According to SevenNet-l3i5 (machine-learned potential), MgGaSiN3 (space group Cc) (+1% biaxial strain in the (001) plane) has a strain energy of 2.548 meV per atom and a half-trace of the in-plane stress tensor (compression negative) of 3.602 GPa.

At the PET-MAD-S 1.6 (machine-learned potential) level, Li$_2$ZnCdAs$_2$ (space group P$\bar{4}$m2) shows a modulus of rigidity (Hill average) of 38.34 GPa, a Young's modulus (Voigt–Reuss–Hill average) of 93.27 GPa, an elastic modulus C$_{11}$ of 109.8 GPa, an elastic modulus C$_{12}$ of 21.46 GPa, an elastic modulus C$_{13}$ of 32.97 GPa and an elastic modulus C$_{33}$ of 99.08 GPa.

According to r²SCAN+SOC, K5SbO4F2 (space group Amm2) has a SOC-induced valence-band spin splitting of 0.00 meV and a spin splitting Δ$_{CB}$ of 0.00 meV.

At the DFT-r2SCAN level, a (112)-oriented DyTi$_2$Ga$_4$ surface (space group I4/mmm) shows a vacuum work function of 3.94 eV.

At the DFT-r2SCAN level, La$_2$CoNi$_3$P$_4$ (space group P$\bar{4}$m2) shows an electric field gradient (EFG) V$_{zz}$ at lanthanum nuclei of -0.51 ×10²¹ V/m², a La quadrupolar asymmetry parameter η$_Q$ of 0.03, a magnitude of the La quadrupole coupling constant of 2.55 MHz, a highest ν$_{NQR}$(La) of 0.546 MHz, an electric field gradient (EFG) V$_{zz}$ at cobalt nuclei of -5.36 ×10²¹ V/m² and a Co quadrupolar asymmetry parameter η$_Q$ of 0.00.

At the r²SCAN+SOC level, electrons as charge carriers in NaIO$_3$ (space group Pnma) shows a thermoelectric power at 300 K and a carrier density of 1e+18 cm⁻³ of -606 uV/K, a thermoelectric power at 300 K and a carrier density of 1e+19 cm⁻³ of -409 uV/K, a thermoelectric power at 300 K and a carrier density of 1e+20 cm⁻³ of -217 uV/K and a thermoelectric power at 300 K and a carrier density of 1e+21 cm⁻³ of -70 uV/K.

At the PBEsol+D3 level, RbCdBiI$_6$ (space group P312) shows a calculated min. direct gap of 2.628 eV.

At the DFT-HSE06 level, a random solid solution of MoSeS (space group P6$_3$/mmc) shows a band gap from the valence band maximum to the conduction band edge at K of 1.52 eV.

At the PBE0 level, the Mg$_{\mathrm{Si}}$-B$_{\mathrm{Si}}$ complex in alpha-quartz SiO$_2$ (space group P3$_2$21) (remark: B_Si–Mg_Si(-3) may not be converged) shows a complex binding energy (positive = bound) for (B$_{\mathrm{Si}}$-Mg$_{\mathrm{Si}}$)′′′ formed from B$_{\mathrm{Si}}$′ + Mg$_{\mathrm{Si}}$′′ of -1.86 eV.

According to r²SCAN+rVV10, the (100) surface of TeSeO4 (space group P21) has a valence band maximum below the vacuum level of 7.66 eV.

At the r²SCAN+rVV10 level, CaScBi (space group I4/mmm) shows an avg. Bader charge (Ca) of 1.35 e, an avg. Bader charge (Sc) of 0.75 e and an avg. Bader charge (Bi) of -2.09 e.

According to DFT-r2SCAN, Ba$_3$Y$_2$MoO$_9$ (space group C2/c) has a 2p-projected electron count per O site in the occupied bands of 5.0 and an occupied O 2p band center relative to the valence band maximum of -1.61 eV.

According to DFT-HSE06, Na$_5$LiBr$_6$ (space group C2/m) has a calculated direct band gap of 5.57 eV, a calculated electronic band gap E$_g$ with SOC included of 5.38 eV and a calculated direct band gap with SOC of 5.38 eV.

At the r²SCAN+rVV10 level, Ca$_3$Cu$_6$Sn$_5$ (space group Immm) shows a bulk elastic modulus of 75 GPa.

At the DFT-r2SCAN level, FeSnPb (space group Ima2) shows a volume per atom of 21.5 Å³ per atom.

According to r²SCAN+U, Na$_6$MnO$_4$ (space group P6$_3$mc) has an energy above hull (E$_{hull}$) of 14 meV per atom and a theoretical density of 2.88 g/cc.

According to r²SCAN+U, VO$_2$(M1) has a bulk elastic modulus of 214 GPa. When it is measured, the bulk modulus is 194 GPa (monoclinic M1, single crystal, 300 K, single-crystal XRD equation of state).

At the DFT-r2SCAN level, a (102)-oriented BeZnSi$_2$As$_4$ surface (space group I$\bar{4}$) shows a surface energy σ of 0.91 J/m².

According to DFT-r2SCAN, Zn$_2$Ga$_5$Sn (space group Immm) has a width of the energy range where the principal components of Re ε differ in sign of 0.00 eV and an average imaginary part of the interband relative permittivity (800–2500 nm) of 108.

At the DFT-HSE06 level, NaMgH3 (space group Pnma) shows a calculated band-gap energy of 4.53 eV.

According to DFT-r2SCAN, the V$_{\mathrm{Ni}}^{×}$ defect (site 1 of 2) in FePtPdNi (space group Amm2) (32-atom cell) has an average outward relaxation of the first-neighbor shell around the defect of -0.019 Å and a largest atomic shift in the host crystal of 0.064 Å.

At the DFT-r2SCAN level, Ca$_2$SO (space group Pmma) shows a theoretical density of 2.886 g/cc, an average nearest-neighbor distance of 2.564 Å, a cell length a of 6.412 Å, a b of 3.643 Å, a unit cell dimension c of 6.318 Å and an average nearest-neighbor distance at the 6-coordinate Ca site of 2.651 Å.

At the DFT-HSE06 level, Ba2LaBiO6 (space group R-3) shows a calculated band-gap energy of 3.65 eV. In experiments on Ba2LaBiO6 (phase not stated), the optical gap is 1.77 eV (powder, diffuse reflectance).

At the DFT-HSE06 level, Tl$_2$BaNbBr$_8$ (space group P2/m) shows a calculated band-gap energy of 1.73 eV.

At the DFT-r2SCAN level, La$_3$Ru$_2$In$_3$ (space group C2/m) shows a plasma frequency of 2.87 eV, an RMS Fermi velocity of 4.11 ×10⁵ m/s, a product of resistivity and mean free path of 25.9 ×10⁻¹⁶ Ω m², an ω$_p$,min of 2.25 eV, a largest principal value of ω$_p$ of 3.15 eV and a resistivity–mean free path product along the best axis of 21.6 ×10⁻¹⁶ Ω m².

According to DFT-r2SCAN, Zr$_2$Ti$_4$GeAs$_2$ (space group Amm2) (+3% biaxial strain in the (001) plane) has a volume per atom of 18.4 Å³ per atom.

According to DFT-r2SCAN, La$_6$YAg$_5$ (space group Cmmm) has an unscreened free-carrier plasma energy ħω_p of 2.32 eV, a minimum principal-axis bare plasma energy ħω_p,min of 2.23 eV, a position of the lowest plasmon resonance of 10.93 eV, a plasmonic quality factor −ε$_1$/ε$_2$ at 633 nm of 0.55, an absorptance averaged over the solar spectrum in the opaque limit of 37 % and a fraction of daylight transmitted by a 10-nm-thick film of 34 %.

At the r²SCAN+U level, Ni$_3$VO$_4$(AsO$_4$) (space group C2/m) shows a density-of-states mass of conduction electrons of 14 mₑ, an effective DOS N$_c$ (T = 300 K) of 1.3e+21 per cm³, an energy offset of the next same-spin conduction band of 0.00 eV, an effective mass of holes of 4.6 mₑ, a valence-band density-of-states effective mass of 5.4 mₑ and a N$_V$ (300 K) of 3.2e+20 per cm³.

According to r²SCAN+rVV10, Ag$_3$HfTe$_4$ (space group P$\bar{4}$3m) has a volume per atom of 31.6 Å³ per atom.

According to r²SCAN on a learned potential's paths, vacancy-mediated silicon self-diffusion in hexagonal VSi$_2$ (path: the easiest that leads in all three directions) has an activation energy for migration in all three dimensions of 0.82 eV.

According to r²SCAN with HSE06 band edges, the Na$_{\mathrm{K}}$ defect in rock-salt KH (in equilibrium with the phases into which the crystal would decompose) (remark: further charges may be stable) has a formation energy E$_f$ of the defect with charge +2 for a Fermi level at the top of the valence band of -2.79 eV and a formation energy E$_f$ of the defect with charge 0 for a Fermi level at the top of the valence band of 0.25 eV.

At the r²SCAN+rVV10 with HSE06 band edges level, TiSi$_2$ (010) (Cmcm) on tetragonal Ca$_4$Sb$_2$O (001) (remark: this method failed a lab check: a barrier's change between two metals on one substrate) shows a Schottky barrier height for electrons of 0.37 eV and a Schottky barrier height for holes of 0.99 eV.